Calculations on triclinic CoTcO4Cl (space group P-1, No. 2) with r2SCAN+U+rVV10 shifted to the HSE06 gap yield a principal refractive index at 589 nm (17° from a) of 2.29, a n(589 nm) at 38° from the b axis of 2.35 and a n (λ = 589 nm, E at 56° to c) of 2.38.
Calculations on P63mc ZnO(11-20) on Pnma LaInO3(110) with r2SCAN+rVV10 yield a work of interfacial separation of 1.68 J m⁻², a shortest interatomic distance across the interface of 1.91 Å and a dipole potential step across the interface of 0.622 eV.
With DFT (PBEsol), we obtain for tetragonal In2AlAs2Sb (space group I-4m2, No. 119) a polycrystalline shear modulus in the Voigt-Reuss-Hill approximation of 26.11 GPa, a modulus of elasticity (Hill average) of 67.60 GPa, an elastic modulus C11 of 96.43 GPa, an elastic modulus C12 of 27.92 GPa, an elastic modulus C13 of 42.73 GPa and an elastic modulus C33 of 74.06 GPa.
Calculations on hexagonal Y3PtAl3Ge2(10-10) (space group P-62m, No. 189) (outermost layer Y, subsurface Ge) with DFT (r2SCAN) yield a surface energy σ of 1.05 J m⁻².
With rSCAN, we obtain for KHBr2 (space group R-3m) a directionally averaged hole effective mass (harmonic mean) of 1.581 mₑ.
Calculations on the point defect Pt_Al (next to 6 Al and 8 Ru) in tetragonal Ru2Al3 (space group I4/mmm, No. 139) (1/15 substitution) with r2SCAN-L (remark: doubtful: it includes the strain energy of another functional's geometry) yield a substitution energy E_sub of 1.62 eV.
With hybrid DFT (HSE06), we obtain for trigonal Al4Cr2O9 (space group P-3c1, No. 165) a calculated Eg^dir of 5.43 eV.
Calculations on orthorhombic LaIrCuAl5 (space group Imm2, No. 44) with DFT (r2SCAN) yield a calculated band-gap energy of 0.00 eV.
Calculations on monoclinic Ag2CdSiS2Se2 (space group C2, No. 5) (+1.6% strain along [010], no Poisson relaxation) with r2SCAN+D3(BJ) yield a directionally averaged hole effective mass (harmonic mean) of 1.079 mₑ.
With r2SCAN+rVV10, we obtain for monoclinic SrB2S4 (space group P21/c, No. 14) an average volume per atom of 18.7 Å^3/atom. Measurements on SrB2S4 (P21/c) find a volume of 18.67 Å³/atom (diffraction).
With r2SCAN+U shifted to the HSE06 gap, we obtain for triclinic Sc7V9O24 (space group P1, No. 1) a calculated absorption onset relative to the band gap of 0.05 eV, an optical absorption edge at 10 μm⁻¹ (direct transitions only) of 5.03 eV, a direct optical absorption coefficient α at λ = 589 nm of 0.00 per μm and an ideal solar cell efficiency for a 0.5 μm thick absorber with direct absorption only of 10.4 %.
Calculations on orthorhombic Ca3Ni3Cu (space group Cmcm, No. 63) with DFT (r2SCAN) yield an elastic constant C11 of 108 GPa, an elastic constant C12 of 41.4 GPa, an elastic constant C13 of 48.9 GPa, an elastic constant C22 of 87.9 GPa, an elastic constant C23 of 46.6 GPa and an elastic constant C33 of 103 GPa.
With hybrid DFT (HSE06), we obtain for Sr8CoIrAu2 (space group I4/mmm) (remark: doubtful: the run may have ended in a false, metastable or unconverged electronic or spin state) a formation energy from the elements of -0.19 eV/atom.
With DFT (PBEsol), we obtain for triclinic YLu5WO12 (space group P1, No. 1) an average volume per atom of 12.7 Å^3/atom.
Calculations on La2Ni4GeSi3 (space group P-4m2) with DFT (r2SCAN) yield a bare conduction-electron plasma energy Ep of 4.33 eV, a minimum Drude plasma frequency over polarization directions of 2.97 eV, an energy of the lowest plasmon mode of 15.28 eV, a solar absorptance at zero transmittance of 44 %, a visible light transmittance of a 10 nm film of 34 % and a width of the photon-energy range with hyperbolic dispersion of 0.00 eV.
With HSE06+D3, we obtain for monoclinic AgCd2InS4 (space group P2/m, No. 10) a calculated Eg^dir of 1.20 eV, a calculated Eg (with SOC) of 1.19 eV, a crystallographic density Dx of 5.16 g/cm3 and an energy above the convex hull of competing phases of 76 meV per atom.
With DFT (r2SCAN), we obtain for orthorhombic Sn(PO4)F (space group Pnma, No. 62) a formation energy from the elements of -2.29 eV/atom.
With DFT (r2SCAN), we obtain for orthorhombic Mn2Ni (space group Pnma, No. 62) a shear modulus μ of 59 GPa and a Young's modulus (Y) of 150 GPa.
With hybrid DFT (HSE06), we obtain for La2Co2PbGe3Si2 (space group Iba2) (remark: doubtful: it includes the strain energy of another functional's geometry) a ΔE relative to the C2 configuration of -2.906 meV per atom.
Calculations on tetragonal PdAuIn4 (space group P4/mmm, No. 123) with DFT (r2SCAN) yield an elastic constant C11 of 118 GPa, an elastic constant C12 of 60.3 GPa, an elastic constant C13 of 65.8 GPa, an elastic constant C33 of 112 GPa, an elastic constant C44 of 30.0 GPa and an elastic constant C66 of 24.2 GPa.
Calculations on orthorhombic CaPdGe (space group Pnma, No. 62) with DFT (r2SCAN) yield an electric field gradient Vzz at Ca of 0.60 ×10²¹ V/m², an EFG asymmetry parameter η at the Ca site of 0.27, a modulus of the calcium nuclear quadrupole coupling e²Qq/h of 0.594 MHz, a highest pure quadrupole resonance frequency of calcium of 0.126 MHz, an electric field gradient Vzz at Pd of 6.90 ×10²¹ V/m² and an EFG asymmetry parameter η at the Pd site of 0.32.
With r2SCAN with HSE06 band edges, we obtain for ZrN on Si(001) (remark: this method failed its lab check) a Schottky barrier Φn of 0.32 eV and a Schottky barrier Φp of 0.80 eV.
Calculations on tetragonal FeIn(AsO4)2 (space group I-4m2, No. 119) with r2SCAN+U and HSE06 yield a maximum longitudinal piezoelectric coefficient e33* of 0.27 C/m2, a maximum d33 over all directions of 2.3 pC/N, a largest shear component of the piezoelectric strain tensor of 7.5 pC/N, an absolute value of the hydrostatic piezoelectric charge coefficient of 0.0 pC/N, a longitudinal g_max of 15.1 mV m/N and a highest thickness coupling coefficient k_t² of 0.2 %.
With DFT (LDA), we obtain for SrB2PtO6 (space group R-3) (-3.6% biaxial strain in the (0001) plane, other dimensions held) a calculated band-gap energy of 2.51 eV.
With DFT (r2SCAN), we obtain for rhombohedral Y3C (space group R-3m, No. 166) an elastic constant C11 of 125 GPa, an elastic constant C12 of 38.5 GPa, an elastic constant C13 of 10.7 GPa, an elastic constant C33 of 106 GPa, an elastic constant C44 of 14.4 GPa and an elastic constant C14 of 7.9 GPa.
With DFT (r2SCAN), we obtain for monoclinic In2NbO3 (space group P21, No. 4) a crystallographic density Dx of 6.17 g/cm3, an energy above the convex hull of competing phases of 45 meV per atom, an atomisation energy per atom of 5.21 eV/atom and a N(EF) of 0.14 per eV per atom.
With DFT (r2SCAN), we obtain for cubic NaIr4P12 (space group Im-3, No. 204) a formation energy from the elements of -0.71 eV/atom.
With DFT (r2SCAN), we obtain for monoclinic Pd2Pt3Sb2 (space group C2/m, No. 12) a bare conduction-electron plasma energy Ep of 4.34 eV, a minimum Drude plasma frequency over polarization directions of 3.64 eV, an energy of the lowest plasmon mode of 13.62 eV, a plasmonic figure of merit −ε′/ε″ at 633 nm of 0.27, a solar absorptance at zero transmittance of 38 % and a visible light transmittance of a 10 nm film of 26 %.
Calculations on the Ti_In–C_O pair in bixbyite In2O3 (space group Ia-3, No. 206) with PBE0 (remark: the host may rearrange around C_O–Ti_In(+5); C_O–Ti_In(+5) may not be converged; the host may rearrange around C_O(+4)) yield a pairing energy for C_O^4+ + Ti_In^+ ⇌ (C_O–Ti_In)^5+ (positive means attraction) of -0.65 eV.
Calculations on TaNbO4 (space group C2/m) with DFT (r2SCAN) yield a bulk elastic modulus of 219 GPa.
With hybrid DFT (HSE06), we obtain for La2AlCd (space group P4/mmm) an electronic density of states near the Fermi level (within about 0.2 eV) of 0.511 states/eV per atom, a Fermi velocity averaged over the Fermi surface of 3.946 10⁵ m/s, a polycrystalline shear modulus in the Voigt-Reuss-Hill approximation of 27.21 GPa, a modulus of elasticity (Hill average) of 68.70 GPa, an elastic modulus C11 of 67.42 GPa and an elastic modulus C12 of 32.33 GPa.
With DFT (r2SCAN), we obtain for the V 2p core level of alpha-Zn2V2O7 (reference: vanadium, in space group 229) a core-level binding energy referenced to the VBM of 514.53 eV, a chemical shift of the core level of 2.43 eV, an initial-state contribution to the binding energy shift of 0.61 eV and a screening correction to the initial-state core-level shift of 1.82 eV.